DFT results

formula; space group; system; experimental value; theory; remark; magnetic moment [μB/atom]
B20 manganese monosilicide; No. 198; ε_biax = +1% in the (110) plane; unstrained MnSi (cubic B20, P213): saturation moment per atom 0.2 μB (single crystal, SQUID magnetometry); DFT-LDA; -; 0.38
Al4Co5; I4/mmm; on the lattice of Fe4Co5; -; HSE; -; 0.85
orthorhombic Cs2CoSiO4; No. 36; -; -; HSE; -; 0.00
Mg6MnVO8; P4/mmm; -; -; r2SCAN+U; -; 0.00
orthorhombic potassium zinc telluride (K2Zn3Te4); No. 72; -; -; r2SCAN+rVV10; -; 0.00
orthorhombic nickel boride (Ni11B8); No. 55; -; -; r²SCAN; -; 0.00
cubic strontium rhodium phosphide (Sr4Rh7P6); No. 229; -; -; r²SCAN; -; 0.00
monoclinic potassium hafnium telluride (K2HfTe3); No. 11; -; -; r2SCAN+rVV10; -; 0.00
trigonal rubidium ruthenium fluoride (Rb2RuF6); No. 164; -; -; r²SCAN; -; 0.00
tetragonal SrMn2Co2GaAl2As; No. 99; -; -; r²SCAN; -; 0.00
trigonal Sb3S4; No. 164; -; -; r2SCAN+rVV10; -; 0.00
TaV2N; C2/m; (001) surface, 11.2 Å film; -; r²SCAN; doubtful; 0.27